Hf2N in R-3m by DFT-r2SCAN (remark: without LO-TO splitting) -> highest phonon wavenumber at q = 0 (without LO–TO splitting) 548 cm^-1
PtSn2SSe5 in P3m1, at 4 GPa by r2SCAN+rVV10 (remark: without LO-TO splitting) -> highest phonon wavenumber at q = 0 (without LO–TO splitting) 316 cm^-1
ZnYSn2 in I4/mmm by DFT-PBEsol (remark: without LO-TO splitting) -> highest phonon wavenumber at q = 0 (without LO–TO splitting) 181 cm^-1
rock-salt SrO, -1.6% uniaxial strain along [111] by r2SCAN+D4 (remark: without LO-TO splitting) -> highest phonon wavenumber at q = 0 (without LO–TO splitting) 222 cm^-1 [experiment: unstrained SrO (Fm-3m): highest zone-centre phonon 227 cm⁻¹ (infrared dielectric response)]
Al3DyCl12 in P3_112 by r2SCAN+rVV10 (remark: without LO-TO splitting) -> highest phonon wavenumber at q = 0 (without LO–TO splitting) 585 cm^-1
MgPb3SeTe3 in Amm2 by DFT-PBEsol (remark: without LO-TO splitting) -> highest phonon wavenumber at q = 0 (without LO–TO splitting) 192 cm^-1
Cu2La in P6/mmm by DFT-r2SCAN (remark: without LO-TO splitting) -> highest phonon wavenumber at q = 0 (without LO–TO splitting) 183 cm^-1
SnCuAuZr in F-43m by DFT-PBEsol (remark: without LO-TO splitting) -> highest phonon wavenumber at q = 0 (without LO–TO splitting) 136 cm^-1
Al3CoTi2 in R-3m, at 8 GPa by DFT-HSE06 (remark: without LO-TO splitting) -> highest phonon wavenumber at q = 0 (without LO–TO splitting) 586 cm^-1
YInSc2Te2 in P4mm, +0.8% biaxial strain in the (001) plane by PET-OMat-S (machine-learned potential) (remark: without LO-TO splitting) -> highest phonon wavenumber at q = 0 (without LO–TO splitting) 240 cm^-1
Li2CN2 in I4/mmm, -1% biaxial strain in the (001) plane by DFT (LDA) (remark: without LO-TO splitting) -> highest phonon wavenumber at q = 0 (without LO–TO splitting) 2104 cm^-1 [experiment: unstrained Li2CN2 (I4/mmm): highest zone-centre phonon 2035 cm⁻¹ (powder, diffuse-reflectance FTIR)]
CuKCl2 in R-3m by r2SCAN+rVV10 (remark: has imaginary modes; without LO-TO splitting) -> highest phonon wavenumber at q = 0 (without LO–TO splitting) 414 cm^-1
PtIrBa2S6 in Fm-3m by MACE-MPA-0 (machine-learned potential) (remark: without LO-TO splitting) -> highest phonon wavenumber at q = 0 (without LO–TO splitting) 309 cm^-1
Cd2CaSr in Amm2 by PET-OMat-S (machine-learned potential) (remark: without LO-TO splitting) -> highest phonon wavenumber at q = 0 (without LO–TO splitting) 133 cm^-1
HgPtNbLi in F-43m by PET-OMat-S (machine-learned potential) (remark: without LO-TO splitting) -> highest phonon wavenumber at q = 0 (without LO–TO splitting) 363 cm^-1
Mg2HgZn2Se5 in R3m, +3% uniaxial strain along [11-20] by DFT-r2SCAN (remark: without LO-TO splitting) -> highest phonon wavenumber at q = 0 (without LO–TO splitting) 322 cm^-1
SnHf2 in Cmmm by SevenNet-0 (machine-learned potential) (remark: without LO-TO splitting) -> highest phonon wavenumber at q = 0 (without LO–TO splitting) 127 cm^-1
LaBaTe2 in R-3m by SOGGA (remark: without LO-TO splitting) -> highest phonon wavenumber at q = 0 (without LO–TO splitting) 144 cm^-1
NbZr2HfN4 in P4/mmm by PET-OMat-S (machine-learned potential) (remark: without LO-TO splitting) -> highest phonon wavenumber at q = 0 (without LO–TO splitting) 566 cm^-1
MgZnCdBeSe4 in I-4 by MACE-MPA-0 (machine-learned potential) (remark: without LO-TO splitting) -> highest phonon wavenumber at q = 0 (without LO–TO splitting) 449 cm^-1
zinc-blende CdSe in F-43m, -3% biaxial strain in the (110) plane, other dimensions held by DFT-HSE06 (remark: without LO-TO splitting) -> highest phonon wavenumber at q = 0 (without LO–TO splitting) 183 cm^-1 [experiment: unstrained CdSe (zincblende, F-43m): zone-centre TO phonon 169 cm⁻¹ (300 K)]
RhHf3 in Fm-3m, on the lattice of Nb3Rh by BEEF-vdW (remark: without LO-TO splitting) -> highest phonon wavenumber at q = 0 (without LO–TO splitting) 172 cm^-1
GaInO3 in Cmc2_1, +1.5% uniaxial strain along [100], other dimensions held by rVV10 (remark: without LO-TO splitting) -> highest phonon wavenumber at q = 0 (without LO–TO splitting) 658 cm^-1
V2PdO6 in C2/m by MACE-MPA-0 (machine-learned potential) (remark: without LO-TO splitting) -> highest phonon wavenumber at q = 0 (without LO–TO splitting) 926 cm^-1